Calculated properties

trigonal Ti3TaIn2C2 (P3m1) / anisotropic Eliashberg theory in PBEsol / superconducting transition temperature from anisotropic Eliashberg theory: 0.1 K
tetragonal Th2Mn3Ge2C2 (I4/mmm) / DFT (r2SCAN) / D_calc: 8.73 g/cm³ / decomposition energy ΔE_d (compound minus competing phases): 76 meV/atom / energy of cohesion: 5.39 eV atom⁻¹ / DOS at E_F: 0.43 per eV per atom
maldonite (Au2Bi), (111) surface plane / DFT (PBE) / surface energy σ: 0.7 J/m²
trigonal HfNbCN (P3m1) / DFT (PBEsol) / lowest optical-branch frequency at the BZ center (negative for an imaginary mode): 164.8 1/cm / ρ_ab (phonon-limited, 300 K): 33.03 micro-ohm cm / ρ_c (phonon-limited, 300 K): 15.54 micro-ohm cm / electron-phonon interaction constant lambda: 0.291 / electron mean free path λ (300 K): 12.85 nm
YPtP (P-6m2) / DFT (r2SCAN) / D_calc: 9.16 g/cm³ / decomposition energy ΔE_d (compound minus competing phases): -71 meV/atom / DOS at E_F: 0.36 per eV per atom
trigonal Pd2CuSb (P3m1) / PET-OMat-S (machine-learned potential) / lowest optical-branch frequency at the BZ center (negative for an imaginary mode): 65.81 1/cm
Al2AsSb (P-4m2), at 1 GPa / PBE0 / theoretical lowest direct band-gap energy E_dir: 1.971 eV
Zr3In (Pm-3m) / DFT (PBE) / average volume per atom: 22 A^3/atom; vs expt.: volume 22.18 Å³/atom (diffraction)
orthorhombic LiPtCrO4 (Imma) / DFT (PBEsol) / theoretical direct band gap: 0.72 eV
tetragonal BaSrSn2P2 (P4mm) / DFT (r2SCAN) / D_calc: 4.72 g/cm³ / decomposition energy ΔE_d (compound minus competing phases): 30 meV/atom / energy of cohesion: 3.71 eV atom⁻¹ / DOS at E_F: 0.32 per eV per atom
trigonal ZrSeTe (P3m1), sheet, 3 layers / PBE+D3(BJ) / energy of cleavage: 0.5 J/m²
rhombohedral NaCdF3 (R3c) / DFT (r2SCAN) / average volume per atom: 14 A^3/atom
cubic Ti3AuC (Pm-3m), on the lattice of Ti3TlC / DFT (LDA) / DOS near E_F (about ±0.2 eV): 0.565 states/eV per atom
cubic Cs2LiInF6 (Fm-3m) / DFT (r2SCAN) / theoretical energy gap: 6.4 eV
orthorhombic yttrium chromite (YCrO3) (Pnma) / r2SCAN+U / highest magnetic moment on any atom: 2.38 μB / saturation magnetic polarisation J_s: 0.00 T / energy gain of the FM state over the most stable alternative spin configuration: -25 meV per magnetic atom; vs expt.: ordered moment 3 μB (orthorhombic perovskite, for Cr, neutron diffraction)
rhombohedral calcium cyanamide (CaCN2) (R-3m), -0.8% biaxial strain in the (0001) plane / DFT (r2SCAN) / theoretical lowest direct band-gap energy E_dir: 4.768 eV
rhombohedral CdZnS2 (R3m) / Stillinger-Weber (force field) / average volume per atom: 22 A^3/atom
trigonal YSbI6 (P312) / PBE+D3 / average volume per atom: 41 A^3/atom
trigonal TaAl (P-3m1) / EAM (force field) / average volume per atom: 18 A^3/atom
rhombohedral Ac2BiI (R-3m) / DFT (r2SCAN) / average volume per atom: 40 A^3/atom
Sc2Cu (I4/mcm) / DFT (r2SCAN) / theoretical energy gap: 0.0 eV
ε-titanium hydride, at 3 GPa / DFT (PBEsol) / average volume per atom: 7 A^3/atom; vs expt.: TiH2 (I4/mmm) at ambient pressure: volume 7.25 Å³/atom (diffraction)
tetragonal ScYN2 (P4/nmm) / DFT (PBEsol) / second-order elastic constant C44: 138.2 GPa / Poisson's ratio (Voigt–Reuss–Hill average): 0.197 / isotropic aggregate V_P: 8.384 km/s / shear sound speed (polycrystalline): 5.150 km/s / Debye temperature (elastic): 722.8 K
cadmium telluride (CdTe) / DFT (r2SCAN) / average volume per atom: 35 A^3/atom; vs expt.: volume 34.01 Å³/atom (diffraction)